Task: estimate the r2SCAN meta-GGA result for ReGa2Al (P42/mnm).
Answer: ρ_calc 7.97 g/cm^3, energy above the convex hull of competing phases 151 meV/atom, cohesive energy E_c 4.28 eV per atom and DOS at E_F 0.56 per eV per atom

Q: What does PW91 give for cubic BeTe (F-43m) (-2% uniaxial strain along [111])?
A: The directionally averaged hole effective mass (harmonic mean) is 0.290 m_0, the energy relative to the unstrained structure is 3.374 meV/atom and the uniaxial stress (+ tensile, − compressive) is -2.356 GPa.

Q: What does r²SCAN+U give for MgV2O6 (I4/mmm)?
A: The ρ_calc is 1.49 g/cm^3.

Q: What does r2SCAN meta-GGA give for C14 Laves phase BaMg2?
A: The solar absorptivity of a planar surface is 32 %, the localised surface plasmon Q factor (−ε_1/ε_2) for 555 nm light is 1.00, the reflectivity at 555 nm is 67 %, the visible light transmittance of a film 10 nm thick is 39 % and the reflectance contrast between polarisations at 555 nm is 5 points.

Q: What does rev-vdW-DF2 give for 3R-CaGe2 (R-3m)?
A: The DOS within ~0.2 eV of E_F is 0.169 states/eV per atom and the average v_F is 4.646 10⁵ m/s.

Task: estimate the r2SCAN meta-GGA result for tetragonal Pt2Ge (I4/mmm).
Answer: mean atomic volume 16.6 Å^3/atom

Task: estimate the r²SCAN+U result for Cs3Co2O5 (Cm).
Answer: mean atomic volume 24.1 Å^3/atom

Task: estimate the r²SCAN+U result for rhombohedral ZnNiF6 (R-3).
Answer: mean atomic volume 11.1 Å^3/atom

Task: estimate the r²SCAN+rVV10 result for KPbClF2 (Cmcm).
Answer: mean atomic volume 20.7 Å^3/atom

Q: What does DFT (PBE) give for ReB2-type WB2?
A: The ρ_calc is 11.83 g/cm^3, the cohesive energy E_c is 7.33 eV per atom and the DOS at E_F is 0.11 per eV per atom.
As measured, WB2 (hexagonal) has a density of 12.75 g/cm³.

Q: What does r2SCAN meta-GGA give for cubic CeYNi4 (F-43m)?
A: The ρ_calc is 8.48 g/cm^3, the cohesive energy E_c is 4.78 eV per atom and the DOS at E_F is 1.01 per eV per atom.

Task: estimate the DFT (PBE) result for tetragonal PbTiO3 (P4mm) (-2% biaxial strain in the (001) plane) (remark: doubtful: it relaxed to a cell whose proportions differ from the given one's by over 8%).
Answer: calculated direct band gap 2.741 eV

Task: estimate the r2SCAN meta-GGA result for rhombohedral BaSnF6 (R-3) (remark: without LO-TO splitting).
Answer: highest phonon wavenumber at q = 0 (without LO–TO splitting) 575 cm^-1

Q: What does r²SCAN+D4 give for NbOBr3 (P-421m)?
A: The ρ_calc is 4.32 g/cm^3 and the energy above the convex hull of competing phases is -17 meV/atom.

Q: What does GFN1-xTB (tight binding) give for tetragonal ordered GaP0.2As0.8 (I-4)?
A: The mean atomic volume is 23.7 Å^3/atom.

Task: estimate the r²SCAN+rVV10 with independent particles and r²SCAN+rVV10's gap, where absorption reaches 1 per μm result for rhombohedral Na4HgP2 (R-3m) (remark: by direct transitions alone, 0.60 eV above the indirect gap).
Answer: E(α = 1 μm⁻¹) 1.77 eV

Q: What does DFT (PBE) give for the (010) surface of PdNiSi2 (Pmc21) (11.9 Å film)?
A: The mean distance to the closest neighbouring atom is 2.350 Å, the film thickness measured between the outermost atomic centers is 10.69 Å and the minimum distance between any two atoms is 2.305 Å.

Task: estimate the DFT (PBE) result for LaRhGa (Pnma).
Answer: net magnetization 0.00 μB/atom

Q: What does r²SCAN+rVV10 give for hexagonal GaTe?
A: The ρ_calc is 5.38 g/cm^3, the energy above the convex hull of competing phases is -83 meV/atom and the cohesive energy E_c is 3.18 eV per atom.
Experiment gives GaTe (monoclinic, C2/m) a density of 5.44 g/cm³.

Q: What does DFT (PBE) give for ThMn2Al3 (P6/mmm)?
A: The mean atomic volume is 17.7 Å^3/atom.

Task: estimate the WC result for B1 LiF.
Answer: conduction-band effective mass 0.89 m_0

Task: estimate the r2SCAN meta-GGA result for K2PdBr4 (P4/mmm).
Answer: mean atomic volume 34.1 Å^3/atom
In the lab, it shows a volume of 33.79 Å³/atom (diffraction).

Q: What does r²SCAN, on the structure from PBE0, of the electrons alone give for cubic Cs3AlF6 (Fm-3m)?
A: The refractive index from the r2SCAN meta-GGA is 1.478 and the r2SCAN birefringence is 0.000.

Task: estimate the r2SCAN meta-GGA result for tetragonal Na2Li7As3 (I4/mmm).
Answer: calculated min. direct gap 1.98 eV